{"formula": "rhombohedral GaTlF6", "sg": "R-3, #148", "case": "+3% biaxial strain in (0001), no Poisson relaxation", "xc": "G0W0+BSE", "lowest direct exciton binding energy [eV]": 1.065, "EX (lowest bright state) [eV]": 5.891, "refractive index at λ = 589 nm from the Bethe–Salpeter equation": 1.544}
{"formula": "scheelite-type CaMoO4", "sg": "I41/a", "xc": "HSE06+BSE", "lowest direct exciton binding energy [eV]": 1.371, "EX (lowest bright state) [eV]": 3.811, "refractive index at λ = 589 nm from the Bethe–Salpeter equation": 2.108, "experiment": "refractive index = 1.97"}
{"formula": "wurtzite BeO", "sg": "P63mc", "xc": "HSE06+BSE", "lowest direct exciton binding energy [eV]": 0.703, "EX (lowest bright state) [eV]": 8.820, "refractive index at λ = 589 nm from the Bethe–Salpeter equation": 1.798, "experiment": "exciton binding energy = 175 meV (wurtzite), refractive index = 1.719 (bromellite (wurtzite type), at 589 nm)"}
{"formula": "monoclinic Ge2H4O2SSe", "sg": "Pc, #7", "xc": "HSE06+BSE", "lowest direct exciton binding energy [eV]": 0.640, "refractive index at λ = 589 nm from the Bethe–Salpeter equation": 2.269}
{"formula": "rhombohedral YAsO3", "sg": "R3m, #160", "xc": "HSE06+BSE", "lowest direct exciton binding energy [eV]": 0.913, "EX (lowest bright state) [eV]": 4.869, "refractive index at λ = 589 nm from the Bethe–Salpeter equation": 1.966}
{"formula": "monoclinic ordered Na0.5Li1.5BF5", "sg": "C2/m, #12", "case": "-0.5% equibiaxial strain in (001)", "xc": "G0W0+BSE", "lowest direct exciton binding energy [eV]": 2.218, "EX (lowest bright state) [eV]": 10.48, "refractive index at λ = 589 nm from the Bethe–Salpeter equation": 1.319}
{"formula": "cubic barium hexafluorostannate (BaSnF6)", "sg": "Fm-3m, #225", "case": "+0.8% equibiaxial strain in (111)", "xc": "G0W0+BSE", "lowest direct exciton binding energy [eV]": 3.342, "EX (lowest bright state) [eV]": 7.855, "refractive index at λ = 589 nm from the Bethe–Salpeter equation": 1.354}
{"formula": "cubic hydrogen (H)", "sg": "Pa-3, #205", "case": "under an applied pressure of 3 GPa", "xc": "G0W0+BSE", "lowest direct exciton binding energy [eV]": 2.377, "EX (lowest bright state) [eV]": 12.43, "refractive index at λ = 589 nm from the Bethe–Salpeter equation": 1.419, "experiment": "H2 (P63/mmc) at ambient pressure: refractive index = 1.13 (at 514 nm, 4.4 K)"}